DFT results

Within DFT-r2SCAN, amorphous zirconium yttrium silicon oxide (Zr<sub>0.71</sub>Y<sub>0.15</sub>Si<sub>0.14</sub>O<sub>1.925</sub>) (remark: a learned potential made the glass) is found to have a static dielectric constant ε<sub>0</sub> of 20.711.
Within MACE-MPA-0 (machine-learned potential), TiP (space group Fm-3m) is found to have a Hill shear modulus of 89.43 GPa, an aggregate Young's modulus Y (VRH) of 212.5 GPa, a C<sub>11</sub> of 308.1 GPa, a C<sub>12</sub> of 16.22 GPa, a C<sub>44</sub> of 63.71 GPa and a ν (Hill average) of 0.188.
Within r²SCAN+U, Li4Ni5O10 (space group P-1) is found to have a hole effective mass at 16° from the c axis of 4.6 m₀, a m<sub>h</sub> at 8° to the (100) plane normal of 9.2 m₀ and a hole effective mass at 2° from the b axis of 18 m₀.
BaYGe<sub>4</sub>N<sub>7</sub> (space group P6<sub>3</sub>mc) was studied in DFT-r2SCAN, where its phonon contribution to the Helmholtz free energy (T = 50 K) equals 73 meV atom⁻¹, its phonon contribution to the Helmholtz free energy (T = 100 K) equals 72 meV atom⁻¹, its phonon contribution to the Helmholtz free energy (T = 200 K) equals 63 meV atom⁻¹, its phonon contribution to the Helmholtz free energy (T = 298 K) equals 47 meV atom⁻¹, its phonon contribution to the Helmholtz free energy (T = 600 K) equals -37 meV atom⁻¹ and its phonon contribution to the Helmholtz free energy (T = 1000 K) equals -203 meV atom⁻¹.
BaPt<sub>2</sub>Cu<sub>2</sub> (space group I4/mmm) was studied in DFT-PBEsol, where its calculated energy gap equals 0.0 eV.
The (010) surface of TaNiB (space group Cmcm) (no spin) was studied in DFT-r2SCAN, where its surface energy equals 3.0 J/m2.
The neutral point defect v<sub>O</sub> in Ba<sub>3</sub>SrNb<sub>2</sub>O<sub>9</sub> (space group P6<sub>3</sub>/m) (6h position, fractional coordinates 0.48, 0.04, 0.25, under oxygen-rich conditions) was studied in DFT-r2SCAN, where its formation energy of the unrelaxed defect equals 6.07 eV and its total magnetic moment change ΔM equals 0.0 μB.
Within DFT-r2SCAN, Hf<sub>2</sub>Co<sub>2</sub>Ni<sub>5</sub> (space group C2/m) is found to have a 5d-projected local density of states at the Fermi level per eV per hafnium atom of 0.55, a 3d-projected local density of states at the Fermi level per eV per cobalt atom of 0.77 and a 3d-projected local density of states at the Fermi level per eV per nickel atom of 0.47.
Within r²SCAN+U+rVV10, CsSrMn2Br8 (space group P-3) is found to have a μ_0M_s of 0.25 T and a degree of spin polarisation at the Fermi energy of 100 %.
Zn vacancy in Zn2SnSiN4 (space group Pmn21) was studied in DD-RSH-CAM (remark: further charges may be stable), where its (-1/+1) level relative to the valence band maximum equals 0.88 eV, its (-1/+1) level's depth below the conduction band minimum equals 2.12 eV, its (-2/-1) level relative to the valence band maximum equals 1.75 eV and its (-2/-1) level's depth below the conduction band minimum equals 1.26 eV.
Within PBEsol+DMFT at 600 K with a fixed double counting, CrRu<sub>6</sub>Ga<sub>4</sub>Al (space group Immm) (double counting: fixed, kelvin: 600) is found to have a spectral weight on magnetic ions normalised to the total at the poorer edge of the DMFT energy gap, assigned 0 if there is no gap or a broad band sets it of 0.00 %.
LaInCu<sub>2</sub>Te<sub>4</sub> (space group P2/m) was studied in DFT-HSE06, where its calculated E<sub>g</sub> (direct) equals 0.487 eV and its median optical transition energy equals 3.524 eV.
The (510) surface of SbF5 (space group C2/c) (ending in F (out of 5 F) over 2 F (out of 5 F), 3 F (out of 5 F), 2 Sb, 4 F (out of 5 F) and 5 F) was studied in r²SCAN+rVV10, where its change in distance of the outermost F atoms from the slab midplane on relaxation equals 0.01 angstrom.
The neutral point defect v<sub>P</sub> (site 4 of 6) in InAl<sub>2</sub>P<sub>3</sub> (space group P3m1) (calculated in a cell of 48 atoms) was studied in DSH (remark: doubtful), where its net spin magnetization integrated over the cell equals 0.500 μB and its highest spin magnetic moment among all atomic sites equals 0.065 μB.
Within DFT-r2SCAN, Ni<sub>5</sub>Rh<sub>4</sub>Cu (space group C2/m) is found to have an average Bader charge of Ni of 0.16 e, an average Bader charge of Rh of -0.23 e and an average Bader charge of Cu of 0.16 e.
Within DFT-r2SCAN, La8Po3O8Se (space group P4/mmm) is found to have an EFG V<sub>zz</sub> (Se) of -3.77 ×10²¹ V/m² and an asymmetry parameter of the electric field gradient at Se of 0.00.
Within DFT-r2SCAN, α-silver(II) sulfate (space group C2/c) is found to have an elastic modulus c<sub>46</sub> of 2.7 GPa.
Within PET-OMat-S (machine-learned potential), indium monotelluride-I is found to have an average volume per atom of 34 Å3/atom. Measurements on InTe (Fm-3m) find a volume of 29.22 Å³/atom (diffraction).
Within PET-OMat-S (machine-learned potential), Rh<sub>2</sub>In<sub>3</sub> (space group P-3m1) (under uniaxial strain of -2.4% in the [0001] direction) is found to have a strain energy per atom of 5.837 meV atom⁻¹ and an applied uniaxial stress (σ > 0 for tension) of -4.206 GPa.
SrDy2S4 (space group Pnma) was studied in DFT-r2SCAN (remark: without LO-TO splitting), where its highest Γ-point phonon frequency equals 348 cm^-1.
Within r²SCAN+rVV10, rubidium magnesium chloride (RbMgCl<sub>3</sub>) (space group P6<sub>3</sub>/mmc) is found to have a calculated E<sub>g</sub> (direct) of 5.82 eV.
V<sub>3</sub>Co<sub>2</sub>NiSi<sub>3</sub> (space group Amm2) was studied in DFT-r2SCAN, where its site magnetic moment (max.) equals 1.56 μB, its μ_0M_s equals 0.00 T, its magnitude of the spin polarisation P at the Fermi energy equals 0.00 % and its lowest energy among non-FM spin configurations, referenced to FM equals -14 meV per magnetic atom.
Ti3PtN (space group Imma) was studied in DFT-r2SCAN, where its real part of the dielectric function at 633 nm equals 4.2 and its Im(ε) at 633 nm equals 20.
Within r²SCAN+rVV10 with HSE06 band edges, the cubic CdTe(110)/tetragonal InGaSb<sub>2</sub>(100) [zincblende (110)] heterojunction (remark: not checked against measurements) is found to have a valence band offset (CdTe relative to InGaSb<sub>2</sub>) of -0.87 eV and a conduction band offset (CdTe relative to InGaSb<sub>2</sub>) of 0.31 eV.